DFT results

Crystal & Symmetry & System & Method & Result & experiment \\
\hline
MgInMoF6 & P-31c & - & r2SCAN+U & Curie–Weiss temperature -0.16 K & - \\
MgMnO$_3$ & No. 62 & - & r2SCAN+U & highest magnetic moment on any atom 2.55 μB; net magnetization 0.00 T; energetic preference for ferromagnetism over the lowest-lying alternative ordering -6 meV per magnetic atom & MgMnO3 (R-3): ordered moment = 2.527 μB (for Mn, 3 K, powder neutron diffraction) \\
ScZrCoZn & No. 216 & - & r2SCAN meta-GGA & real relative permittivity (n² − k²) at 633 nm -1.4; imaginary relative permittivity (2nk) at 633 nm 19 & - \\
SrPb2S3 & Immm & - & r2SCAN shifted to the HSE06 gap + spin-orbit coupling & calculated offset of the absorption onset above the band gap 0.06 eV; direct absorption edge (α = 10 μm⁻¹) 1.89 eV; direct absorption coefficient at 589 nm 16 per μm; ideal solar cell efficiency η (thickness L = 0.5 μm, direct absorption) 31.0 % & - \\
Ru (10$\bar{1}$0) [P6$_3$/mmc] covered by Ni$_3$Sn$_4$ (100) [C2/m] & - & - & r2SCAN+rVV10 & ideal work of separation 3.76 J m⁻²; d$_{min}$ (film–substrate) 2.32 Å; CPD -0.53 eV & - \\
ZrSnF$_6$ & No. 225 & - & HSEsol & calculated lowest direct bandgap 5.55 eV; calculated band gap with SOC 5.48 eV; density 3.18 g/cm³; ΔE vs. competing phases 49 meV/atom & ZrSnF6 (phase not stated): density = 4.21 g/cm³ (298 K) \\
NiS$_2$O$_6$F$_2$ & No. 147 & - & r2SCAN+U+rVV10 & minimum S–O interatomic distance 1.45 Å; minimum S–F interatomic distance 1.56 Å; minimum Ni–O interatomic distance 2.04 Å & - \\
BaScB2O6 & R-3 & - & HSE06 hybrid DFT & DOS within ~0.4 eV of E$_F$ 0.334 states/eV per atom & - \\
Ti3Mn & Immm & at 1.5 GPa & r2SCAN meta-GGA & DOS within ~0.2 eV of E$_F$ 0.714 states/eV per atom; average Fermi velocity 3.091 10⁵ m/s & - \\
RbCdP & P63/mmc & - & r2SCAN+rVV10 & electric field gradient (EFG) V$_{zz}$ at rubidium nuclei -3.70 ×10²¹ V/m²; Rb-site field-gradient asymmetry parameter 0.00; magnitude of e²qQ/h at the Rb site 11.9 MHz; highest Rb NQR frequency 5.97 MHz; electric field gradient (EFG) V$_{zz}$ at cadmium nuclei 26.3 ×10²¹ V/m²; Cd-site field-gradient asymmetry parameter 0.00 & - \\
ordered Mg$_{0.75}$Hg$_{0.25}$Te & No. 121 & $\mathrm{V_{Te}}$[0], tellurium-rich environment & r2SCAN+rVV10 & defect formation enthalpy ΔH$_f$ 2.61 eV & - \\
K$_3$MoO(SH)S$_3$ & No. 31 & - & r2SCAN+rVV10 & VB1–VB2 splitting 0.00 eV & - \\